Computed values

DFT (PBEsol) gives chalcopyrite copper aluminum sulfide an average volume per atom of 18.1 Å³ per atom. As measured, CuAlS2 (I-42d) has a volume of 18.57 Å³/atom (diffraction).

r2SCAN+rVV10 gives SnMgO in Pmma, No. 51 an average volume per atom of 17.8 Å³ per atom.

r2SCAN+rVV10 gives La2YB3N6 in P-1 an average volume per atom of 12.2 Å³ per atom.

rev-vdW-DF2 gives Ti3WS7Te in Pm, No. 6 an average volume per atom of 19.7 Å³ per atom.